At the DFT-r2SCAN level, Lu2ZnO4 [C2/m] (temp. 300 K) shows a κ_L of 3.4 W/(m·K), an isotopically pure lattice thermal conductivity of 3.4 W/(m·K), a κ_L at 100 nm grain size of 2.3 W/(m·K), a lattice contribution to the thermal diffusivity of 1.3 mm²/s, a C_V per unit volume of 2.53 MJ/(m³ K) and a heat-capacity-weighted anharmonic phonon linewidth as a percentage of frequency of 3.8.

At the r²SCAN+rVV10 level, HfP2S6 [R3] (at 300 K) shows a κ_L of 5.5 W/(m·K), an isotopically pure lattice thermal conductivity of 5.5 W/(m·K), a κ_L at 100 nm grain size of 3.0 W/(m·K), a lattice contribution to the thermal diffusivity of 3.7 mm²/s, a C_V per unit volume of 1.50 MJ/(m³ K) and a heat-capacity-weighted anharmonic phonon linewidth as a percentage of frequency of 1.0.

At the r²SCAN+U level, perovskite CaMnO3 [Pnma] (temp. 300 K) shows a lattice thermal conductivity (κ_l) along [100] of 9.0 W/(m·K), a phonon thermal conductivity along b of 8.9 W/(m·K) and a c-axis lattice thermal conductivity of 8.5 W/(m·K). Experiment gives CaMnO3 (Pnma) a thermal conductivity of 3.5 W/(m K) (polycrystal, 295 K) and a thermal conductivity of 4.15 W/(m K) (295 K).

At the DFT-r2SCAN level, Hf2ZrNi4Sb4 [I-42m] (at 300 K) shows a κ_L of 8.4 W/(m·K), an isotopically pure lattice thermal conductivity of 8.5 W/(m·K), a κ_L at 100 nm grain size of 4.5 W/(m·K), a lattice contribution to the thermal diffusivity of 4.3 mm²/s, a C_V per unit volume of 1.96 MJ/(m³ K) and a heat-capacity-weighted anharmonic phonon linewidth as a percentage of frequency of 0.74.

According to DFT-r2SCAN, PtRhF6 [P-1] (temp. 600 K) has a lattice thermal conductivity (κ_l) along [100] of 5.2 W/(m·K), a phonon thermal conductivity along b of 4.3 W/(m·K) and a c-axis lattice thermal conductivity of 6.4 W/(m·K).

According to DFT-r2SCAN, SnF4 [I4_1/a] (temp. 600 K) has a lattice thermal conductivity (κ_l) along [100] of 1.9 W/(m·K), a phonon thermal conductivity along b of 1.9 W/(m·K) and a c-axis lattice thermal conductivity of 2.9 W/(m·K).

According to DFT-r2SCAN, Dy3Au3Sb4 [I-43d] (temp. 600 K) has a κ_L of 0.67 W/(m·K), an isotopically pure lattice thermal conductivity of 0.69 W/(m·K), a κ_L at 100 nm grain size of 0.53 W/(m·K), a lattice contribution to the thermal diffusivity of 0.39 mm²/s, a C_V per unit volume of 1.71 MJ/(m³ K) and a heat-capacity-weighted anharmonic phonon linewidth as a percentage of frequency of 3.6.

At the DFT-r2SCAN level, zircon-type LuAsO4 (temp. 300 K) shows a κ_L of 11 W/(m·K), an isotopically pure lattice thermal conductivity of 11 W/(m·K), a κ_L at 100 nm grain size of 6.4 W/(m·K), a lattice contribution to the thermal diffusivity of 4.4 mm²/s, a C_V per unit volume of 2.42 MJ/(m³ K) and a heat-capacity-weighted anharmonic phonon linewidth as a percentage of frequency of 1.4.

According to r²SCAN+U, Mn3CrO8 [P6_3mc] (temp. 600 K) has a lattice thermal conductivity (κ_l) along [100] of 9.6 W/(m·K), a phonon thermal conductivity along b of 9.6 W/(m·K) and a c-axis lattice thermal conductivity of 8.4 W/(m·K).

According to DFT-r2SCAN, LiInF4 [Pbcn] (temp. 300 K) has a lattice thermal conductivity (κ_l) along [100] of 4.3 W/(m·K), a phonon thermal conductivity along b of 1.8 W/(m·K) and a c-axis lattice thermal conductivity of 3.6 W/(m·K).

At the r²SCAN+U level, MnIn2F8 [C2/m] (temp. 300 K) shows a κ_L of 2.5 W/(m·K), an isotopically pure lattice thermal conductivity of 2.5 W/(m·K), a κ_L at 100 nm grain size of 2.2 W/(m·K), a lattice contribution to the thermal diffusivity of 0.94 mm²/s, a C_V per unit volume of 2.65 MJ/(m³ K) and a heat-capacity-weighted anharmonic phonon linewidth as a percentage of frequency of 5.4.

At the DFT-r2SCAN level, ordered BeGe0.5Si0.5N2 [I-4] (temp. 600 K) shows a κ_L of 36 W/(m·K), an isotopically pure lattice thermal conductivity of 39 W/(m·K), a κ_L at 100 nm grain size of 20 W/(m·K), a lattice contribution to the thermal diffusivity of 9.2 mm²/s, a C_V per unit volume of 3.96 MJ/(m³ K) and a heat-capacity-weighted anharmonic phonon linewidth as a percentage of frequency of 0.58.

According to DFT-r2SCAN, CaSbAsO6 [P-31c] (temp. 600 K) has a lattice thermal conductivity (κ_l) along [100] of 7.1 W/(m·K), a phonon thermal conductivity along b of 7.1 W/(m·K) and a c-axis lattice thermal conductivity of 2.7 W/(m·K).

At the r²SCAN+rVV10 level, ordered Ba0.5Sr0.5Te2 [P4/nbm] (temp. 300 K) shows a κ_L of 1.5 W/(m·K), an isotopically pure lattice thermal conductivity of 1.5 W/(m·K), a κ_L at 100 nm grain size of 1.2 W/(m·K), a lattice contribution to the thermal diffusivity of 1.4 mm²/s, a C_V per unit volume of 1.11 MJ/(m³ K) and a heat-capacity-weighted anharmonic phonon linewidth as a percentage of frequency of 2.5.

According to r²SCAN+U, SrCrVO5 [C2/c] (at 600 K) has a lattice thermal conductivity (κ_l) along [100] of 2.4 W/(m·K), a phonon thermal conductivity along b of 2.2 W/(m·K) and a c-axis lattice thermal conductivity of 2.4 W/(m·K).

At the DFT-r2SCAN level, BaGd2Sc2O7 [P4_2/mnm] (temp. 600 K) shows a κ_L of 2.1 W/(m·K), an isotopically pure lattice thermal conductivity of 2.1 W/(m·K), a κ_L at 100 nm grain size of 1.8 W/(m·K), a lattice contribution to the thermal diffusivity of 0.75 mm²/s, a C_V per unit volume of 2.83 MJ/(m³ K) and a heat-capacity-weighted anharmonic phonon linewidth as a percentage of frequency of 6.6.

At the DFT-r2SCAN level, Ag2CdSiS4 [I-42m] (temp. 300 K) shows a κ_L of 0.65 W/(m·K), an isotopically pure lattice thermal conductivity of 0.65 W/(m·K), a κ_L at 100 nm grain size of 0.55 W/(m·K), a lattice contribution to the thermal diffusivity of 0.39 mm²/s, a C_V per unit volume of 1.67 MJ/(m³ K) and a heat-capacity-weighted anharmonic phonon linewidth as a percentage of frequency of 6.2.

At the DFT-r2SCAN level, ordered Mg0.5Hg0.5S [R3m] (temp. 300 K) shows a κ_L of 3.2 W/(m·K), an isotopically pure lattice thermal conductivity of 3.3 W/(m·K), a κ_L at 100 nm grain size of 2.5 W/(m·K), a lattice contribution to the thermal diffusivity of 2.1 mm²/s, a C_V per unit volume of 1.55 MJ/(m³ K) and a heat-capacity-weighted anharmonic phonon linewidth as a percentage of frequency of 4.1.

At the DFT-r2SCAN level, CaAl2As2O7 [R32] (temp. 600 K) shows a κ_L of 2.9 W/(m·K), an isotopically pure lattice thermal conductivity of 2.9 W/(m·K), a κ_L at 100 nm grain size of 2.5 W/(m·K), a lattice contribution to the thermal diffusivity of 1.1 mm²/s, a C_V per unit volume of 2.59 MJ/(m³ K) and a heat-capacity-weighted anharmonic phonon linewidth as a percentage of frequency of 3.6.

At the DFT-r2SCAN level, BeP2 [C2/c] (at 300 K) shows a lattice thermal conductivity (κ_l) along [100] of 91 W/(m·K), a phonon thermal conductivity along b of 90 W/(m·K) and a c-axis lattice thermal conductivity of 79 W/(m·K).

At the r²SCAN+U level, CrSbO5 [C2/c] (temp. 600 K) shows a lattice thermal conductivity (κ_l) along [100] of 4.1 W/(m·K), a phonon thermal conductivity along b of 3.3 W/(m·K) and a c-axis lattice thermal conductivity of 5.3 W/(m·K).

According to DFT-r2SCAN, MgHf2O5 [Cmcm] (temp. 300 K) has a lattice thermal conductivity (κ_l) along [100] of 13 W/(m·K), a phonon thermal conductivity along b of 9.1 W/(m·K) and a c-axis lattice thermal conductivity of 12 W/(m·K).

At the DFT-r2SCAN level, Sr2MgPtO6 [R-3] (temp. 300 K) shows a lattice thermal conductivity (κ_l) along [100] of 1.8 W/(m·K), a phonon thermal conductivity along b of 1.8 W/(m·K) and a c-axis lattice thermal conductivity of 2.1 W/(m·K).

At the DFT-r2SCAN level, BaPtO3 [P6_3mc] (temp. 600 K) shows a lattice thermal conductivity (κ_l) along [100] of 1.1 W/(m·K), a phonon thermal conductivity along b of 1.1 W/(m·K) and a c-axis lattice thermal conductivity of 12 W/(m·K).

At the DFT-r2SCAN level, KCuO [I4/mmm] (at 300 K) shows a lattice thermal conductivity (κ_l) along [100] of 2.9 W/(m·K), a phonon thermal conductivity along b of 2.9 W/(m·K) and a c-axis lattice thermal conductivity of 2.9 W/(m·K).

According to r²SCAN+rVV10, SrPS4 [P-1] (at 300 K) has a lattice thermal conductivity (κ_l) along [100] of 0.82 W/(m·K), a phonon thermal conductivity along b of 0.87 W/(m·K) and a c-axis lattice thermal conductivity of 1.1 W/(m·K).

According to DFT-r2SCAN, EuCrTeO6 [P-31c] (at 600 K) has a lattice thermal conductivity (κ_l) along [100] of 4.6 W/(m·K), a phonon thermal conductivity along b of 4.6 W/(m·K) and a c-axis lattice thermal conductivity of 3.5 W/(m·K).

According to DFT-r2SCAN, HfF4 [P21/c] (at 300 K) has a lattice thermal conductivity (κ_l) along [100] of 5.4 W/(m·K), a phonon thermal conductivity along b of 5.2 W/(m·K) and a c-axis lattice thermal conductivity of 4.0 W/(m·K).